{"formula": "tetragonal MgGa2GeN4", "sg": "No. 121", "xc": "r²SCAN", "elastic constant (C11) [GPa]": 267, "elastic constant (C12) [GPa]": 133, "elastic constant (C13) [GPa]": 148, "elastic constant (C33) [GPa]": 242, "elastic constant (C44) [GPa]": 152, "elastic constant (C66) [GPa]": 138}
{"formula": "rhombohedral Rb3Bi3NpS8", "sg": "No. 166", "xc": "r2SCAN+rVV10", "electron density of states mass [m_e]": 12, "effective density of conduction states at 300 K [per cm³]": 1.1e+21, "distance to the next conduction band of its spin [eV]": 0.00, "hole mass [m_e]": 1.7, "hole density of states mass [m_e]": 1.8, "effective density of valence states at 300 K [per cm³]": 6e+19}
{"formula": "monoclinic K3ScCl6", "sg": "No. 14", "xc": "r2SCAN+rVV10", "electron effective mass [electron masses]": 22.00}
{"formula": "cubic MoSBr", "sg": "No. 216", "xc": "r2SCAN + SOC", "remark": "The undoped crystal's own electrons and holes change the coefficient by 10 μV/K or more up to 10¹⁸ per cm³ at 600 K and up to 10²⁰ at 900 K, and the second set's often at heavier doping and lower temperature too. Those values, of which some even have their sign reversed, hang on the gap, and on giving electrons and holes the same relaxation time. r2SCAN usually makes a gap too narrow. HSE06 gives these bands a gap of 1.72 eV; The holes are so heavy that they may hop rather than move in bands, which the calculation assumes", "undoped carriers of each sign (600 K) [per cm³]": 3.4e+16, "undoped carriers of each sign (900 K) [per cm³]": 1.6e+18}
{"formula": "monoclinic C16H16Au2Cl4CuN10", "sg": "No. 12", "xc": "HSE", "calculated band gap [eV]": 4.00}
{"formula": "12R-Rb2LiFeF6", "xc": "r2SCAN+U", "bulk over shear modulus": 1.82, "longitudinal sound speed [km/s]": 4.42, "transverse sound speed [km/s]": 2.49, "mean sound speed [km/s]": 2.77, "Debye temperature [K]": 340, "minimum lattice thermal conductivity [W/(m K)]": 0.89}
{"formula": "monoclinic La6IrP2Se3", "sg": "No. 12", "case": "193Ir Mössbauer spectrum", "xc": "r2SCAN+rVV10", "isomer shift against Ir metal (Ir) [mm/s]": 3.70}
{"formula": "tetragonal MnPt2Au", "sg": "No. 139", "xc": "r²SCAN", "wavelength (dip in reflectance) [nm]": 630, "reflectance (dip in reflectance) [%]": 59}
{"formula": "monoclinic RaCmF5", "sg": "No. 15", "xc": "r²SCAN", "energy above hull [meV/atom]": 16, "cohesive energy [eV/atom]": 5.58, "density [g/cm³]": 8.09, "net moment [μB per formula unit]": 0.00, "formation energy with spin-orbit coupling [eV/atom]": -4.184}
{"formula": "Hf4Ni15Sn", "sg": "P4/mmm", "xc": "r²SCAN", "mean Bader charge (Hf) [e]": 1.60, "mean Bader charge (Ni) [e]": -0.46, "mean Bader charge (Sn) [e]": 0.55}
{"formula": "Li3Sc2NpS6", "sg": "C2/m", "xc": "r²SCAN", "nearest neighbours (Li–S) [Å]": 2.57, "nearest neighbours (Sc–S) [Å]": 2.60, "nearest neighbours (Np–S) [Å]": 2.76}
{"formula": "BaNdCuO2(BO3)", "sg": "P4bm", "xc": "r²SCAN", "net moment without 4f moments [μB per formula unit]": 0.00}
{"formula": "CuIn2AsSe2", "sg": "I-4m2", "case": "-1.5% biaxial strain in the (001) plane", "xc": "GGA-PBEsol", "remark": "without LO-TO splitting", "highest zone-center phonon [cm⁻¹]": 225}
{"formula": "orthorhombic LaScS3", "sg": "No. 62", "xc": "r²SCAN", "highest phonon frequency [cm-1]": 397, "highest longitudinal phonon frequency at gamma [cm-1]": 397, "mean phonon frequency [cm-1]": 199, "Debye temperature of the mean phonon frequency [K]": 382, "widest phonon gap [cm-1]": 0, "zero point energy [meV/atom]": 37.1}
{"formula": "orthorhombic TiS5", "sg": "No. 63", "case": "sheet, 3-layer slab", "xc": "rVV10", "cleavage energy [J/m²]": 0.34}
{"formula": "Cu3Sn", "sg": "R-3m", "xc": "r²SCAN", "bulk modulus [GPa]": 117, "experimental value": "Cu3Sn (Pmmn): bulk modulus = 113.8 GPa (ultrasonic pulse-echo)"}
{"formula": "monoclinic PbSb2O6 (lead metaantimonate)", "sg": "No. 12", "xc": "vdW-DF2", "hole mass (harmonic mean over directions) [m_e]": 1.246}
{"formula": "K2TbDyTe4", "sg": "P2/m", "xc": "HSE", "remark": "4f levels left out", "calculated band gap [eV]": 1.90}
{"formula": "orthorhombic Ag2MgSiTe4", "sg": "No. 31", "xc": "Boltzmann equation in r2SCAN", "share of the lattice thermal conductivity that is tunnelling between modes at 300 K by the Boltzmann equation in r2SCAN [%]": 10.73, "ratio of the best direction's lattice thermal conductivity to the worst's at 300 K by the Boltzmann equation in r2SCAN": 1.27, "lattice thermal conductivity in its worst direction at 300 K by the Boltzmann equation in r2SCAN [W/(m K)]": 0.78, "mean width of the phonons, as a share of their frequency, in r2SCAN at 300 K [%]": 3.8, "mean lattice thermal conductivity at 300 K by the Boltzmann equation in r2SCAN [W/(m K)]": 0.88}
{"formula": "CuAl5Po8", "sg": "C2", "xc": "r2SCAN+rVV10", "electrons per atom (filled shells, Cu 3d)": 9.8, "band centre from the valence band top (filled shells, Cu 3d) [eV]": -1.82, "electrons per atom (filled shells, Al 3p)": 1.8, "band centre from the valence band top (filled shells, Al 3p) [eV]": -4.57, "electrons per atom (filled shells, Po 6p)": 4.3, "band centre from the valence band top (filled shells, Po 6p) [eV]": -2.84}
{"formula": "cubic La12SnSi6", "sg": "No. 204", "xc": "r²SCAN", "formation energy [eV per atom]": -0.64}
{"formula": "monoclinic BiFe3O6", "sg": "No. 6", "xc": "r2SCAN+U+rVV10", "volume [Å³ per atom]": 13.4}
{"formula": "C6F6", "sg": "P21/c", "xc": "r2SCAN+D3(BJ)", "volume [Å³ per atom]": 11.9, "experimental value": "C6F6 (I41/a): volume = 12.62 Å³/atom (125 K, diffraction)"}
{"formula": "monoclinic Mg2CdZn5O8", "sg": "No. 6", "xc": "r²SCAN", "density [g/cm³]": 5.169, "mean distance to the nearest neighbour [Å]": 1.981, "lattice constant a [Å]": 5.667, "lattice constant b [Å]": 3.259, "lattice constant c [Å]": 10.88, "β of the conventional cell [°]": 100.0}
{"formula": "monoclinic CaAl2I8", "sg": "No. 12", "xc": "r2SCAN+rVV10", "nearest neighbours (Al–I) [Å]": 2.50, "nearest neighbours (Ca–I) [Å]": 3.11}
{"formula": "orthorhombic RhCdIn", "sg": "No. 74", "xc": "HSE", "longitudinal speed of sound in a polycrystal [km/s]": 4.374, "transverse speed of sound in a polycrystal [km/s]": 2.350, "elastic Debye temperature [K]": 283.5}
{"formula": "TlPdF3", "sg": "Pm-3m", "xc": "r²SCAN", "sizes of spin moments (with spin-orbit coupling, Pd) [μB]": 1.22}
{"formula": "CuMg2GaS4", "sg": "I-42m", "case": "Mg on Cu's site, in the growth that favours it most", "xc": "r2SCAN with HSE06 band edges", "formation energy with Fermi level at valence band top (charge +1) [eV]": -1.31, "formation energy with Fermi level at valence band top (charge -1) [eV]": 4.24}
{"formula": "monoclinic YbNbF7", "sg": "No. 11", "xc": "r²SCAN", "states at the Fermi level per eV per atom of its element (Yb 5d)": 0.065, "states at the Fermi level per eV per atom of its element (Yb 4f)": 3.76, "states at the Fermi level per eV per atom of its element (Nb 4d)": 2.57, "states at the Fermi level per eV per atom of its element (F 2p)": 0.11}
{"formula": "tetragonal Ni15Cu4Zn", "sg": "No. 123", "xc": "r²SCAN", "states at the Fermi level per eV per atom of its element (Ni 3d)": 0.86, "states at the Fermi level per eV per atom of its element (Cu 3d)": 0.24, "states at the Fermi level per eV per atom of its element (Zn 3d)": 0.018}
{"formula": "trigonal W3VS5Se3", "sg": "No. 156", "case": "neutral vacancy on the tungsten sublattice (site 2 of 3), 36-atom supercell", "xc": "rVV10", "density of states within about 0.4 eV of the Fermi level [states/eV per atom]": 0.212, "spin polarisation near the Fermi level [%]": -16.98, "net spin moment of the cell [μB]": 2.73, "largest spin moment on one atom [μB]": 0.812}
{"formula": "CmZnAsO", "sg": "P4/nmm", "xc": "r²SCAN", "net moment [μB per formula unit]": 0.00}